DFT results

* Zr₄Nb₂Ga₃C₃ [#15]: r2SCAN modulus of rigidity 97.2 GPa, Young modulus 241 GPa, transverse contraction ratio 0.24, density 6.89 g/cm³, bulk modulus (K) 154 GPa, A^U 0.06
* ZnMnSi₂O₆ [#15]: r2SCAN+U modulus of rigidity 55.4 GPa, Young modulus 140 GPa, transverse contraction ratio 0.26, density 3.92 g/cm³, bulk modulus (K) 87.3 GPa, A^U 0.91
* Sr₃Ga₄ [#71]: r2SCAN modulus of rigidity 23.8 GPa, Young modulus 58.7 GPa, transverse contraction ratio 0.24, density 4.46 g/cm³, bulk modulus (K) 36.5 GPa, A^U 0.24
* calcium wolframate [#13]: r2SCAN modulus of rigidity 36.1 GPa, Young modulus 94.7 GPa, transverse contraction ratio 0.31, density 6.27 g/cm³, bulk modulus (K) 63.2 GPa, A^U 5.4 [experiment: CaWO4 (I41/a): Young's modulus = 96 GPa; CaWO4 (scheelite, I41/a): shear modulus = 37.4 GPa (single crystal, 298 K, isotropic average), density = 6.1 g/cm³ (single crystal), bulk modulus = 77 GPa (powder, high-pressure X-ray diffraction); CaWO4 (tetragonal, I41/a): Poisson's ratio = 0.293 (295 K, Hill average of single-crystal elastic constants)]
* hafnium silicon telluride [#129]: r2SCAN+D4 modulus of rigidity 39 GPa, Young modulus 93 GPa
* Ca5GaSi2 [I4/mcm]: r2SCAN modulus of rigidity 26.4 GPa, Young modulus 64.5 GPa, transverse contraction ratio 0.22, density 2.44 g/cm³, bulk modulus (K) 38.2 GPa, A^U 0.38
* Y₈GeAs₃Se₄ [#166]: r2SCAN modulus of rigidity 52.6 GPa, Young modulus 129 GPa, transverse contraction ratio 0.23, density 5.61 g/cm³, bulk modulus (K) 79.0 GPa, A^U 0.63
* dicalcium ferrite [#55]: r2SCAN+U modulus of rigidity 48.6 GPa, Young modulus 130 GPa, transverse contraction ratio 0.33, density 4.21 g/cm³, bulk modulus (K) 122 GPa, A^U 3.2 [experiment: Ca2Fe2O5 (Pnma): density = 4 g/cm³]
* CaTi₅O₁₁ [#62]: r2SCAN modulus of rigidity 73.6 GPa, Young modulus 194 GPa, transverse contraction ratio 0.32, density 3.75 g/cm³, bulk modulus (K) 177 GPa, A^U 0.06
* CaY₃Ir₈ [#160]: r2SCAN modulus of rigidity 83.2 GPa, Young modulus 220 GPa, transverse contraction ratio 0.32, density 14.3 g/cm³, bulk modulus (K) 205 GPa, A^U 0.18
* La₂Pd₂SiAs [#187]: r2SCAN modulus of rigidity 37.2 GPa, Young modulus 99.1 GPa, transverse contraction ratio 0.33, density 7.28 g/cm³, bulk modulus (K) 95.6 GPa, A^U 0.20
* In₃O₄ [#227]: r2SCAN modulus of rigidity 35.4 GPa, Young modulus 98.1 GPa, transverse contraction ratio 0.39, density 6.82 g/cm³, bulk modulus (K) 142 GPa, A^U 0.02
* CrSO₄·3H₂O [#9]: r2SCAN+U modulus of rigidity 17.4 GPa, Young modulus 45.8 GPa, transverse contraction ratio 0.32, density 2.41 g/cm³, bulk modulus (K) 39.4 GPa, A^U 1.0
* SrYAu₂Zn₂ [#164]: r2SCAN modulus of rigidity 19.4 GPa, Young modulus 53.0 GPa, transverse contraction ratio 0.37, density 8.48 g/cm³, bulk modulus (K) 62.0 GPa, A^U 0.61
* ScFe4Al8 [I4/mmm]: r2SCAN modulus of rigidity 90 GPa, Young modulus 218 GPa
* HfZrAs₂ [#187]: r2SCAN modulus of rigidity 71.7 GPa, Young modulus 182 GPa, transverse contraction ratio 0.27, density 8.65 g/cm³, bulk modulus (K) 130 GPa, A^U 0.94
* Nb7Mo5 [Cmmm]: r2SCAN modulus of rigidity 66 GPa, Young modulus 180 GPa
* CaSnAs [P4/nmm]: r2SCAN+rVV10 modulus of rigidity 29 GPa, Young modulus 72 GPa
* Au4GeP10 [R3m]: r2SCAN modulus of rigidity 46.1 GPa, Young modulus 118 GPa, transverse contraction ratio 0.29, density 6.82 g/cm³, bulk modulus (K) 92.0 GPa, A^U 0.75
* BiSn₄PTe₄ [#160]: r2SCAN modulus of rigidity 17 GPa, Young modulus 43 GPa
* Na₄SnO₃ [#9]: r2SCAN+rVV10 modulus of rigidity 25 GPa, Young modulus 63 GPa
* MgTa5C6 [C2/m]: r2SCAN modulus of rigidity 223 GPa, Young modulus 536 GPa, transverse contraction ratio 0.20, density 12.5 g/cm³, bulk modulus (K) 300 GPa, A^U 0.08
* Zr₃TiC₄ [#166]: r2SCAN modulus of rigidity 171 GPa, Young modulus 414 GPa
* TbAsTe [#62]: r2SCAN modulus of rigidity 40 GPa, Young modulus 99 GPa